DFT results

r²SCAN gives Pt3NiCaB (Cmmm, orthorhombic) a plasma frequency of 2.90 eV, a rms Fermi velocity of 3.23 ×10⁵ m/s, a resistivity times mean free path of 22.1 ×10⁻¹⁶ Ω m², a lowest plasma frequency of 2.76 eV, a highest plasma frequency of 3.03 eV and a resistivity times mean free path along best axis of 19.7 ×10⁻¹⁶ Ω m².
r²SCAN+SOC gives Bi2CrZr3Hf3 (P-62m, hexagonal) an orbital moments (spins along c, Hf) of -0.004 μB, an orbital moments (spins along c, Zr) of -0.003 μB, an orbital moments (spins along a, Hf) of -0.003 μB and an orbital moments (spins along a, Cr) of -0.044 μB.
r²SCAN+rVV10 shifted to the HSE06 gap gives C14H9Cl2N3O3S (P-1, triclinic) a refractive index at long wavelengths of 1.91, an electronic permittivity of 3.65, a refractive index at 589 nm of 2.02, a birefringence at long wavelengths of 0.437, a birefringence at 589 nm of 0.520 and an onset of direct absorption at 1 per μm of 2.55 eV.
r²SCAN+rVV10 gives VCsH2Br8 (P-1, triclinic) a field gradient Vzz (Cs) of -2.59 ×10²¹ V/m², a field gradient's asymmetry (Cs) of 0.38, a quadrupole coupling size (Cs) of 0.214 MHz, a highest NQR line (Cs) of 0.045 MHz, a field gradient Vzz (V) of 1.99 ×10²¹ V/m² and a field gradient's asymmetry (V) of 0.75.
r²SCAN gives Rh2Ni3La (Cmmm, orthorhombic) a phonon-limited resistivity at 300 K along the best direction in r2SCAN, with any correction for spin-orbit coupling of 24.34 μΩ cm.
r²SCAN gives Ba2RhPtIn6 (Immm) a states at Fermi level with spin-orbit coupling of 0.36 per eV per atom.
DD-RSH-CAM predicts that Va(O) in SnTiO4 (Cm, monoclinic) (site 2a at 0.12 0 0.78) (remark: further charges may be stable) has a transition level above valence band (+2/+1) of 3.53 eV.
DFT-LDA predicts that GaMg3La4 (R-3m, rhombohedral) (+3% uniaxial strain along [1-100]) has a density of states within about 0.2 eV of the Fermi level of 1.132 states/eV per atom.
r²SCAN predicts that GaCuTeS (Cc, monoclinic) has a lattice thermal conductivity along a at 300 K by the Boltzmann equation in r2SCAN of 7.96 W/(m K), a lattice thermal conductivity along b at 300 K by the Boltzmann equation in r2SCAN of 6.98 W/(m K), a lattice thermal conductivity along c at 300 K by the Boltzmann equation in r2SCAN of 8.59 W/(m K), a free path beyond which half of the heat is carried at 300 K by the Boltzmann equation in r2SCAN of 147.3 nm, a mean lattice thermal conductivity with one isotope of each element at 300 K by the Boltzmann equation in r2SCAN of 8.05 W/(m K) and a share of the heat-carrying phonons' scattering that is by four-phonon collisions at 300 K by the Boltzmann equation in r2SCAN of 12.1 %.
PET-OMAD-S (machine-learned potential) gives Hf2Si (dihafnium silicide) (I4/mcm, tetragonal) (+2.4% biaxial strain in the (001) plane) an energy relative to the unstrained cell of 15.31 meV/atom and a mean in-plane stress, positive in tension of 5.500 GPa.
r²SCAN gives MgNbN2 (I41/amd) a formation energy of -1.25 eV/atom.
r²SCAN+rVV10 gives Ga2MgTe2Se2 (R-3m, rhombohedral) a shear modulus of 19 GPa and a Young's modulus of 47 GPa.
r²SCAN predicts that the Ni2YSi2(101) surface (I4/mmm, tetragonal) (outermost layer Ni, subsurface Si) has a work function of 4.92 eV.
r²SCAN gives IrCoP (F-43m, cubic) a shear modulus of 103 GPa and a Young's modulus of 274 GPa.
SevenNet-l3i5 (machine-learned potential) predicts that Al2Ni4NbSc (P-6m2, hexagonal) has a volume of 14.1 Å³/atom.
r²SCAN gives Zn2OS (I-42d) an electron density of states mass of 0.19 m_e, an effective density of conduction states at 300 K of 2.1e+18 per cm³, a distance to the next conduction band of 2.36 eV, a hole mass of 1.3 m_e, a hole density of states mass of 1.6 m_e and an effective density of valence states at 300 K of 5.1e+19 per cm³.
r²SCAN gives PdCuKSe5 (P21/m, monoclinic) a quadrupole coupling size (Cu) of 17.1 MHz and a highest NQR line (Cu) of 8.53 MHz.
PET-OMat-S (machine-learned potential) predicts that Ta4Co3 (P6/mmm) has a lowest optical phonon at the zone centre (negative if imaginary) of 75.34 cm⁻¹.
r²SCAN predicts that orthorhombic LaScO3 (Pnma) has an electronic permittivity of 4.63, a lowest optical vibration at Γ of 92 cm⁻¹, a highest vibration at Γ, with the longitudinal shift of 669 cm⁻¹ and a mean frequency of the polar vibrations of 178 cm⁻¹.
r²SCAN predicts that Cu3CaS3 (R-3, rhombohedral) has a shear modulus of 30.1 GPa, a Young's modulus of 79.1 GPa, a Poisson ratio of 0.31, a density of 4.34 g/cm³, a hydrostatic bulk modulus of 69.9 GPa and a universal anisotropy index of 0.43.
r²SCAN+rVV10 gives C6H11N3 (C2/c) a volume of 8.1 Å³/atom. In experiments on C6H11N3 (C2/c), the volume is 8.64 Å³/atom (193 K, diffraction).
r²SCAN predicts that Al3CuNbTi (R3m, rhombohedral) has a lowest optical phonon at the zone centre (negative if imaginary) of 127.4 cm⁻¹.
r²SCAN gives Al3Cr2W4C3 (C2/c, monoclinic) a states at the Fermi level per eV per atom of its element (W 5d) of 0.66, a states at the Fermi level per eV per atom of its element (Cr 3d) of 0.63, a states at the Fermi level per eV per atom of its element (Al 3p) of 0.10 and a states at the Fermi level per eV per atom of its element (C 2p) of 0.092.
PET-OMAD-S+D3(BJ) (machine-learned potential) predicts that C7H3F2N (P21/m) (at 2 GPa) has a lowest optical phonon at the zone centre (negative if imaginary) of 40.91 cm⁻¹.
r²SCAN+rVV10 gives Cs18Br19 (P2/m, monoclinic) a density of 4.50 g/cm³, an energy above competing phases of 5 meV/atom and a cohesive energy of 3.14 eV/atom.
r²SCAN+U predicts that Fe3ZnSr4O12 (Im-3m, cubic) has a states at the Fermi level per eV per atom of its element (Sr 4d) of 0.018, a states at the Fermi level per eV per atom of its element (Zn 3d) of 0.053, a states at the Fermi level per eV per atom of its element (Fe 3d) of 0.091 and a states at the Fermi level per eV per atom of its element (O 2p) of 0.42.
GGA-PBEsol gives ordered Sr0.8Ba0.2O (I4/mmm, tetragonal) a bulk modulus of 88 GPa.
r²SCAN gives the (061) surface plane of YSi2 (yttrium disilicide) (Cmmm, orthorhombic) a surface energy of 0.81 J/m2.
GGA-PBEsol gives Li4BaAs2 (R-3m, rhombohedral) a formation energy of -0.86 eV/atom.
GGA-PBEsol gives the Ni5Fe3(11-20) surface (R3m, rhombohedral) (6.2 Å film) a density of states within about 0.2 eV of the Fermi level of 1.250 states/eV per atom, a spin polarisation near the Fermi level of -72.04 % and a largest spin moment on one atom of 2.970 μB.
r²SCAN gives Ba2Ag3Zn2 (Cmcm) a formation energy of -0.21 eV/atom.
r²SCAN predicts that BaZnO2 (P3121) (-1% uniaxial strain along [1-100]) has a lowest optical phonon at the zone centre (negative if imaginary) of 75.88 cm⁻¹.